Measured properties

K3CO3F (R-3c, hexagonal axes, 48 atoms per cell, diffraction) was studied experimentally, and its cell volume V equals 781.2 Å³. K3V5O14 (P31m, Z = 1, 100 K, diffraction) was studied experimentally, and its cell volume V equals 323.8 Å³. C12H6BN2O2 (P-1, 46 atoms per cell, 173 K, diffraction) was studied experimentally, and its cell volume V equals 516.8 Å³. As measured, CuFe2Ge2 (orthorhombic, Pmma, Z = 2, 300 K, powder X-ray diffraction) is found to have a cell volume V of 134.3 Å³. C13H9N2 (P-1, Z = 2, 299 K, diffraction) was studied experimentally, and its cell volume V equals 493.6 Å³. FeTe (NiAs type, P63/mmc, Z = 2) was studied experimentally, and its cell volume V equals 71.41 Å³. BaN2 (C2/c, Z = 4, 295 K, diffraction) was studied experimentally, and its cell volume V equals 220.7 Å³. As measured, Ba3CoTa2O9 (hexagonal (trigonal) triple perovskite, P-3m1, 15 atoms per cell, 300 K, powder XRD) is found to have a cell volume V of 204.8 Å³. As measured, Ni2SiO4 (γ (spinel), Fd-3m, Z = 8, 296 K, X-ray diffraction) is found to have a cell volume V of 520.3 Å³. As measured, Sr3V2O8 (trigonal R-3m, R-3m, hexagonal axes, 39 atoms per cell, 300 K, powder XRD) is found to have a cell volume V of 550.5 Å³. ZnGa2O4 (spinel, Fd-3m, Z = 8) was studied experimentally, and its cell volume V equals 579 Å³. As measured, GdRu2Ge2 (CeAl2Ga2 type, I4/mmm, Z = 2) is found to have a cell volume V of 177.1 Å³.